First-principles data

ordered K0.5Na0.5MgAs (P4mm)
functional: r2SCAN+D4
remark: without LO-TO splitting
highest zone-center phonon frequency: 308 cm⁻¹

CdBiS2I (C2/m)
functional: PET-OMat-S (machine-learned potential)
remark: without LO-TO splitting
highest zone-center phonon frequency: 290 cm⁻¹

K5AuO2S (P4/mmm)
functional: MACE-MPA-0+D3(BJ) (machine-learned potential)
remark: without LO-TO splitting
highest zone-center phonon frequency: 598 cm⁻¹

Ba2AuP (R-3m)
functional: DFT-r2SCAN
remark: without LO-TO splitting
highest zone-center phonon frequency: 197 cm⁻¹

Sn3SeS5 (P3m1), (0001) plane strained biaxially by +1.5%, remaining dimensions unchanged
functional: r2SCAN+D3(BJ)
remark: without LO-TO splitting
highest zone-center phonon frequency: 345 cm⁻¹

BaCu2P2S6 (P-1)
functional: DFT-r2SCAN
remark: without LO-TO splitting
highest zone-center phonon frequency: 569 cm⁻¹

La2MgRuO6 (R-3)
functional: DFT-r2SCAN
remark: without LO-TO splitting
highest zone-center phonon frequency: 711 cm⁻¹

ordered ZnS0.4Se0.2Te0.4 (Cm)
functional: DFT-HSE06
remark: without LO-TO splitting
highest zone-center phonon frequency: 304 cm⁻¹

Co3AgCu3 (Imm2)
functional: PET-OMat-S (machine-learned potential)
remark: without LO-TO splitting
highest zone-center phonon frequency: 266 cm⁻¹

BaAsO3 (Fm-3m)
functional: SevenNet-l3i5 (machine-learned potential)
remark: without LO-TO splitting
highest zone-center phonon frequency: 655 cm⁻¹

sudovikovite (PtSe2), (0001) plane strained biaxially by +2.25%, remaining dimensions unchanged
functional: rev-vdW-DF2
remark: without LO-TO splitting
highest zone-center phonon frequency: 206 cm⁻¹

spinel ZnGa2O4 (Fd-3m)
functional: r2SCAN0
remark: without LO-TO splitting
highest zone-center phonon frequency: 746 cm⁻¹
experimental value: highest zone-centre phonon 706 cm⁻¹ (powder, Raman)

AlSiCN (P3m1), +1.2% biaxial strain in the (0001) plane
functional: DFT-r2SCAN
remark: without LO-TO splitting
highest zone-center phonon frequency: 783 cm⁻¹

Na2Li2CaP2 (R-3m), constrained to the Na2Li2SrP2 lattice
functional: r2SCAN+D3(BJ)-ATM
remark: without LO-TO splitting
highest zone-center phonon frequency: 394 cm⁻¹

TiAuAl (F-43m)
functional: PET-OMAD-S (machine-learned potential)
remark: without LO-TO splitting
highest zone-center phonon frequency: 283 cm⁻¹

elpasolite Rb2KBiF6
functional: DFT-r2SCAN
remark: has imaginary modes; without LO-TO splitting
highest zone-center phonon frequency: 483 cm⁻¹